Computed values

In2Si in I4/mcm by rMS-RPBEl (remark: doubtful: it includes the strain energy of another functional's geometry) → heat of formation 0.28 eV per atom
MnCo8 in I4/mmm by DFT (r2SCAN) → heat of formation -0.01 eV per atom
Y₃AgAu intermetallic in Cmcm by DFT (r2SCAN) → shear modulus 33.5 GPa, Young's modulus E 86.3 GPa, Poisson's ratio 0.29, ρ 7.48 g/cm^3, bulk modulus −V(∂P/∂V) 68.5 GPa, universal anisotropy factor A_U 0.04
calcium silver gold silicide (CaAgAuSi₂) in I4̄m2 by DFT (r2SCAN) → Ca 3d partial density of states at the Fermi level per eV per Ca atom 0.22, Ag 4d partial density of states at the Fermi level per eV per Ag atom 0.071, Au 5d partial density of states at the Fermi level per eV per Au atom 0.098, Si 3p partial density of states at the Fermi level per eV per Si atom 0.33
Ba3Au4Zn2 in C2/m by DFT (r2SCAN) → cell volume per atom 28.1 Å3/atom
Ti₉NbAl₂ intermetallic in P4/mmm by DFT (r2SCAN) → real permittivity ε′ at 633 nm -2.5, imaginary part of the relative permittivity at 633 nm 21
ZrO₂ glass, Zr-site Se by hybrid DFT (HSE06) (remark: this method missed its lab check; a learned potential made the glass; often inside a band) → standard deviation over sites of the vertical charge transition level above the VBM, charge 0 to +1 0.11 eV
diindium pentatelluride(II) in C2/c by r²SCAN+rVV10 → cell volume per atom 34.9 Å3/atom; vs experiment: volume = 35.19 Å³/atom (diffraction)